Calculated properties

HSE06 predicts that LiPb3SiSe4Br3 (P-3) has an average volume per atom of 32 Å³/atom.

PET-MAD-S 1.6 (machine-learned potential) predicts that Ga2 Ge1 Se1 (I-42d, no. 122) has an average volume per atom of 24 Å³/atom.

r2SCAN+rVV10 gives As1 Cu2 K1 S4 (I-42m, no. 121) an average volume per atom of 20 Å³/atom.

HSE12s gives Cu1 Sb1 Sn1 Te1 (R3m, no. 160) an average volume per atom of 30 Å³/atom.

r²SCAN predicts that Y4BiS2 (Cmcm) has an average volume per atom of 25 Å³/atom.

r2SCAN+SOC gives ZrPtSi (Pnma) (-1% uniaxial strain along [001]) an average volume per atom of 16 Å³/atom. Experimentally, unstrained ZrPtSi (Pnma) has a volume of 16.17 Å³/atom (295 K, diffraction).

r²SCAN predicts that H4 Lu1 N1 O7 P2 (P21/c, no. 14) has an average volume per atom of 12 Å³/atom.

r²SCAN gives Rh1 S1 Sn1 (P21/c, no. 14) an average volume per atom of 19 Å³/atom.

MACE-MPA-0 (machine-learned potential) gives Al1 C3 Ga2 Mn3 Sc6 (C2/m, no. 12) an average volume per atom of 15 Å³/atom.

PBEsol gives Ni2Ir2Pt (I4/mmm) an average volume per atom of 13 Å³/atom.

PBEsol predicts that Fe3 Ga1 (Immm, no. 71) has an average volume per atom of 12 Å³/atom. Experimentally, Fe3 Ga1 (Pm-3m) has a volume of 12.45 Å³/atom (diffraction).

PET-MAD-S 1.6 (machine-learned potential) predicts that F1 N2 Na2 (C2/m, no. 12) has an average volume per atom of 12 Å³/atom.

r²SCAN predicts that MgVB4 (P6/mmm) has an average volume per atom of 9 Å³/atom.

HSE06 predicts that Ba1 La2 O4 (Pnma, no. 62) has an average volume per atom of 18 Å³/atom.

r²SCAN predicts that Al5 In1 Sb6 (Pm, no. 6) has an average volume per atom of 30 Å³/atom.

rVV10 predicts that Nb1 Pt2 S2 Se4 (P3m1, no. 156) has an average volume per atom of 22 Å³/atom.

PET-MAD-S 1.6 (machine-learned potential) gives BaPd2Sb2 (I4/mmm) (+2.4% uniaxial strain along [100]) an average volume per atom of 25 Å³/atom.

r²SCAN gives Co5 Pt1 (Cm, no. 8) an average volume per atom of 12 Å³/atom.

MACE-MPA-0 (machine-learned potential) predicts that As3 B5 N1 P1 (Imm2, no. 44) has an average volume per atom of 12 Å³/atom.

r2SCAN+rVV10 gives VSCl (I41md) an average volume per atom of 21 Å³/atom.

PBEsol predicts that Mo1 Si1 (P213, no. 198) has an average volume per atom of 14 Å³/atom.

SevenNet-l3i5 (machine-learned potential) gives Ni3 Ru1 Y4 (I4/mmm, no. 139) (ordered, space group I4/mmm, 42% unlike pairs) an average volume per atom of 20 Å³/atom.

r²SCAN gives Au6 Ca1 Sn2 (P4/mmm, no. 123) an average volume per atom of 22 Å³/atom.

r2SCAN+rVV10 gives Gd1 I6 K2 Tl1 (R3, no. 146) an average volume per atom of 46 Å³/atom.